Boltzmann transport with scattering in proportion to the density of states (r2SCAN's bands fitted to HSE06's, with spin-orbit coupling) run on Zn₅TeSe₄ (No. 119), temperature: 600, bands: hse06, doping: 19 finished: thermopower at n = 10¹⁹ cm⁻³ and T = 600 K with a scattering rate proportional to the density of states = -100 μV K⁻¹, thermoelectric power for 10¹⁹ holes/cm³ at 600 K in the DOS scattering model = 254 μV K⁻¹
DFT-PBE run on palladium ruthenium fluoride PdRuF₈ (No. 44) finished: ρ_calc = 4.13 g/cm^3, energy relative to competing phases = 67 meV per atom, cohesion energy = 3.44 eV atom⁻¹
DFT-r2SCAN run on cubic sodium chlorate finished: ρ_calc = 2.53 g/cm^3, energy relative to competing phases = 121 meV per atom, cohesion energy = 2.91 eV atom⁻¹; vs lab value: density 2.49 g/cm³ (FeSi type)
DFT-PBE run on Ta-Os-Rh compound Ta₂OsRh (No. 123) finished: E_form = -0.3 eV atom⁻¹
DFT-PBEsol run on TiAl (titanium aluminide) (No. 129), 2 + 2 superlattice finished: theoretical bandgap energy = 0.0 eV; vs lab value: TiAl (P4/mmm): band gap 0 eV (metallic, no gap)
DFT-r2SCAN run on PdTiF6 (R-3) finished: ρ_calc = 4.11 g/cm^3, energy relative to competing phases = -34 meV per atom, cohesion energy = 4.58 eV atom⁻¹
DFT-r2SCAN run on europium manganese phosphide EuMn₂P₂ (No. 164) finished: ρ_calc = 5.41 g/cm^3, energy relative to competing phases = -155 meV per atom, cohesion energy = 4.10 eV atom⁻¹, N(E_F) = 0.43 per eV per atom
DFT-HSE06 run on barium dysprosium palladium oxide BaDy₂PdO₅ (No. 127) finished: ρ_calc = 8.72 g/cm^3
DFT-r2SCAN run on zirconium phosphide Zr₃P (No. 62) finished: V/N = 20 Å3/atom
PBEsol on HSE06 bands+SOC run on cubic sodium sulfide, -2% biaxial strain in the (001) plane finished: isotropically averaged electron mobility μ_e at 300 K = 93.67 cm2/V·s, electron mobility (strain-plane average, 300 K) = 93.23 cm2/V·s, out-of-plane electron mobility at 300 K under in-plane strain = 94.56 cm2/V·s
DFT-PBEsol run on indium gallium nitride InGaN₂ (No. 156) finished: C13 = 93.63 GPa, C33 = 309.4 GPa, C44 = 59.84 GPa, VRH Poisson's ratio = 0.301, theoretical Vickers hardness (H_v, empirical model) = 10.77 GPa, polycrystalline longitudinal elastic wave velocity v_l = 6.154 km s⁻¹
r2SCAN+rVV10 run on Cs₃RhClF₅ (No. 12) finished: V/N = 23 Å3/atom